First-principles data

## Y3CBi (Cmmm)
r2SCAN meta-GGA results
ε1 at 633 nm: 6.1
dielectric loss factor ε″ at 633 nm wavelength: 12

## MgPt3O8 (R-3m)
r2SCAN+D3(BJ) results
softest optical mode frequency at q = 0 (negative if unstable): 135.8 cm^-1

## 1L-MoS2–a-Si0.6Ca0.4O1.6 interface
r2SCAN with hybrid band edges results
remark: a learned potential made the glass; this method failed its lab check
electron barrier height: 3.211 eV
hole barrier height: 2.586 eV

## Rb2Pd4U6S17 (P4/mnc)
r2SCAN meta-GGA results
absolute value of the spin moment μS at the U site (SOC included): 1.74 μ_B
spin contribution to the total magnetic moment with SOC: 11.32 μB per formula unit

## (001) RbTlAu2I4 surface (I222), film 4.3 angstroms in thickness
HISS+SOC results
calculated min. direct gap: 3.914 eV

## SnS2 (Fd-3m)
CHGNet 0.3.0 (machine-learned potential) results
softest optical mode frequency at q = 0 (negative if unstable): 65.02 cm^-1

## BeZnGe2Sb4 (I-42m)
HSEsol results
mass per unit volume: 5.63 g/cc
E_compound − E_competing phases: 27 meV per atom

## LiNiO2 (C2/m)
r2SCAN+U results
calculated smallest direct band-gap energy Eg,dir: 1.03 eV
measured: LiNiO2 (R-3m): band gap = 0.4 eV (powder)

## B5N2P2As (I-4m2), at 2.5 GPa
DFT (PBEsol) results
softest optical mode frequency at q = 0 (negative if unstable): 169.0 cm^-1

## MgGa2Te3Se (P1)
r2SCAN and r2SCAN+rVV10 results
remark: signs depend on the cell's orientation
Pockels coefficient r41: 4.71 pm/V
Pockels coefficient r52: 4.69 pm/V
Pockels coefficient r63: 4.41 pm/V
Pockels coefficient r23: 1.45 pm/V
Pockels coefficient r51: -1.40 pm/V
Pockels coefficient r13: -1.27 pm/V

## BaCaV2O7 (Pnma)
r2SCAN meta-GGA results
abs(CQ) for Ca: 4.14 MHz
Ca NQR frequency ν_NQR (highest line): 0.862 MHz

## Ac2HfN2Se2 (I4/mmm)
r2SCAN meta-GGA results
energy above the convex hull: 3 meV per atom
crystal binding energy relative to isolated atoms: 6.09 eV per atom
mass per unit volume: 9.05 g/cc
formation energy per atom including spin-orbit coupling: -2.076 eV per atom

## LaY2N3 (C2/m)
HSE06 with spin–orbit coupling results
carrier concentration n = p in the undoped material at 600 K: 2.9e+15 cm⁻³
carrier concentration n = p in the undoped material at 900 K: 1.9e+17 cm⁻³

## BeCN2 (P63cm)
r2SCAN meta-GGA results
net magnetic moment μ: 0.0 Bohr magnetons per atom

## Ca4PdN2 (Cmcm), C incorporated on the N sublattice
r2SCAN with HSE06 band edges results
transition level ε(-/+) measured from the VBM: 0.73 eV
transition level ε(-/+) measured down from the CBM: 0.03 eV

## VIr4Pd3 (I4/mmm)
HSE06 hybrid DFT results
density of electronic states g(E) within roughly 0.2 eV on either side of the Fermi level: 0.607 states/eV per atom
Hill-averaged shear modulus GH: 144.3 GPa
Young's modulus (Voigt–Reuss–Hill average): 370.8 GPa
elastic constant C11: 450.6 GPa
elastic constant C12: 216.2 GPa
elastic constant C13: 209.2 GPa

## InGaZnO4 (P2/m), N on O's site next to Sn on Ga's site, an ordered alloy
HSE06 hybrid DFT results
complex binding energy ((N_O-Sn_Ga)^+ formed from N_O^0 + Sn_Ga^+, positive means attraction): 0.00 eV
complex binding energy ((N_O-Sn_Ga)^0 formed from N_O^- + Sn_Ga^+, positive means attraction): 0.81 eV

## GdSI (Pmmn), ultrathin sheet, 2 monolayers
PET-OMat-S+D3(BJ) (machine-learned potential) results
cleavage energy: 0.2 J/m^2

## Mo6AlGe (Pm-3)
MACE-MPA-0 (machine-learned potential) results
atomic volume: 15 Å³ per atom

## NiCuZn2 (P4/mmm)
r2SCAN meta-GGA results
formation enthalpy: -0.2 eV per atom

## hexagonal Mn5Si3 (P63/mcm)
r2SCAN+DMFT at 600 K with a fixed double counting, paramagnetic, from the conductivity under 0.5 eV results
DMFT plasma frequency from the optical conductivity below 0.5 eV: 3.61 eV

## F (R-3m), at 2 GPa
vdW-DF2 results
atomic volume: 12 Å³ per atom

## AgZnBr3 (C2/m)
r2SCAN+rVV10 results
EFG tensor eigenvalue Vzz for Ag: 7.02 ×10²¹ V/m²
EFG asymmetry (Ag): 0.10
EFG tensor eigenvalue Vzz for Zn: -1.22 ×10²¹ V/m²
EFG asymmetry (Zn): 0.97
abs(CQ) for Zn: 3.61 MHz
Zn NQR frequency ν_NQR (highest line): 0.959 MHz

## CuZnP4O12 (C2/c)
r2SCAN meta-GGA results
calculated smallest direct band-gap energy Eg,dir: 1.32 eV

## TlSe-type InGaSe2 (I4/mcm), +2.4% strain along [110], no Poisson relaxation
BEEF-vdW results
calculated band gap: 0.2 eV

## YAuO (P4/nmm)
r2SCAN meta-GGA results
bare Drude plasma energy: 1.70 eV
lowest of the three principal unscreened plasma energies: 0.23 eV
energy of the lowest plasmon mode: 12.94 eV
solar absorptance at zero transmittance: 56 %
hyperbolic window width: 0.00 eV

## Na5Al2 (R-3m)
SevenNet-0 (machine-learned potential) results
formation enthalpy: 0.1 eV per atom

## SrCaS2 (Pmmn)
r2SCAN meta-GGA results
bulk modulus K: 56 GPa

## Co2P-type MnFeP
DFT (PBEsol) results
minority-spin transport electron-phonon coupling constant: 0.49

## Cd5STe4 (I-4)
DFT (PBEsol) results
remark: without LO-TO splitting
highest Γ-point phonon frequency: 256 cm^-1

## La4TaAs2Te (P2/m)
r2SCAN+SOC results
atomic volume: 31 Å³ per atom

## NpAu2Ge2 (I4/mmm)
AM05 results
remark: not the ground state
calculated band gap: 0.0 eV